Computed values

ordered In0.5Al0.5P0.75Sb0.25 (space group No. 160), (11-20) in-plane biaxial strain of -1% | DFT (r2SCAN) (remark: without LO-TO splitting) | ω_max(Γ): 444 cm⁻¹
ordered ScIn0.2Al0.8 (space group No. 123) | DFT (r2SCAN) | ωp: 2.91 eV | rms Fermi velocity ⟨v_F²⟩^(1/2): 3.92 ×10⁵ m/s | ρ0λ product: 25.2 ×10⁻¹⁶ Ω m² | minimum plasma frequency: 2.16 eV | largest principal plasma frequency: 3.23 eV | best-axis ρλ: 21.4 ×10⁻¹⁶ Ω m²
hexagonal C (0001) grown on TiO2 (101) (I41/amd), coincidence cell 2 | r2SCAN+rVV10 (remark: this method failed a lab check: work of separation) | ideal work of separation (W_sep): 0.315 J m-2
CH3KO4S (space group No. 14) | r2SCAN+rVV10 | cell volume per atom: 11 Å³/atom; vs experiment: volume 11.65 Å³/atom (130 K, diffraction)
Zr2PbC (space group P63/mmc) | DFT (r2SCAN) | shear modulus μ: 76.1 GPa | Young modulus: 190 GPa | Poisson ratio (ν): 0.25 | ρ_calc: 8.93 g/cm^3 | bulk modulus (K): 125 GPa | universal elastic anisotropy index: 0.01; vs experiment: density 9.2 g/cm³ (M2AX (211 MAX phase), theoretical density from lattice parameters)
Sr3Sc2In9 (space group No. 71) | DFT (r2SCAN) | Bader partial charge averaged over Sr sites: 1.33 e | Bader partial charge averaged over Sc sites: 1.34 e | Bader partial charge averaged over In sites: -0.74 e
CuHg2GaS4 (space group No. 5) | DFT (PBEsol) | cell volume per atom: 22 Å³/atom
TaRhCo (space group No. 194), (0001) in-plane biaxial strain of -1.5% | MGGAC | DOS near EF (about ±0.2 eV): 0.885 states/eV per atom
ordered HfSSe0.5Te0.5 (space group No. 156) | r2SCAN+rVV10 | frequency of the lowest Γ-point optical mode (negative values denote imaginary frequencies): 20.77 cm⁻¹
PaCuP2 (space group No. 139) | DFT (r2SCAN) | DOS at the Fermi level: 0.68 per eV per atom
NiPtF6 (space group No. 148), (10-10) in-plane biaxial strain of +1.5% | SevenNet-0 (machine-learned potential) | frequency of the lowest Γ-point optical mode (negative values denote imaginary frequencies): 121.5 cm⁻¹
C14H19NO (space group No. 7) | r2SCAN+rVV10 | E(VB) − E(VB−1): 0.00 eV
Ti4Co2Ga5 (space group No. 10) | DFT (r2SCAN) | magnetic moment: 0.0 μB per atom
Pd4Ag3Al (space group No. 139) | DFT (r2SCAN) | n(Pd 4d) per atom summed over filled states: 9.5 | mean energy of the filled palladium 4d states measured from the Fermi level: -2.59 eV | n(Ag 4d) per atom summed over filled states: 9.8 | mean energy of the filled silver 4d states measured from the Fermi level: -4.49 eV | n(Al 3p) per atom summed over filled states: 2.0 | mean energy of the filled aluminum 3p states measured from the Fermi level: -3.99 eV
Cs2CuMnSe4 (space group No. 70) | r2SCAN+rVV10 | Vzz(Cs): 5.87 ×10²¹ V/m² | EFG asymmetry (Cs): 0.64 | size of the Cs NMR quadrupolar coupling CQ: 0.487 MHz | highest nuclear quadrupole resonance frequency of cesium: 0.100 MHz | Vzz(Cu): 0.22 ×10²¹ V/m² | EFG asymmetry (Cu): 0.16
SrZr4N6 (space group Cmcm) | DFT (r2SCAN) | root-mean-square displacement of nitrogen atoms along a at 298 K: 0.067 Å | rms vibrational amplitude of N in the b direction at 298 K: 0.068 Å | u_rms of N along c at 298 K: 0.069 Å